compound  symmetry  experiment  method  result
MnPt(CN)$_{2}$  #166  -  DFT-PBEsol  maximum magnetic moment on an individual atom 3.60 μB; μ_0M_s 0.00 T; magnitude of the spin polarisation P at the Fermi energy 0.0 %; energetic preference for ferromagnetism over the lowest-lying alternative ordering -97 meV per magnetic atom
AlB2-type MnB$_{2}$  -  ordered moment 2.6 μB (for Mn, 77 K), saturation moment per atom 0.19 μB (per Mn atom, corrected for Mn3B4 impurity)  DFT-r2SCAN  maximum magnetic moment on an individual atom 2.90 μB; μ_0M_s 0.00 T; magnitude of the spin polarisation P at the Fermi energy 0.0 %; energetic preference for ferromagnetism over the lowest-lying alternative ordering -212 meV per magnetic atom
Ce$_{2}$RhIn$_{8}$ intermetallic  #123  ordered moment 0.55 μB (for Ce, by neutron scattering)  DFT-PBE  maximum magnetic moment on an individual atom 0.78 μB; μ_0M_s 0.08 T; magnitude of the spin polarisation P at the Fermi energy 59 %; energetic preference for ferromagnetism over the lowest-lying alternative ordering 0.0 meV per magnetic atom
CsAgFeF$_{6}$ (cesium silver iron fluoride)  #129  -  r²SCAN+U  maximum magnetic moment on an individual atom 4.00 μB; μ_0M_s 0.00 T; energetic preference for ferromagnetism over the lowest-lying alternative ordering -123 meV per magnetic atom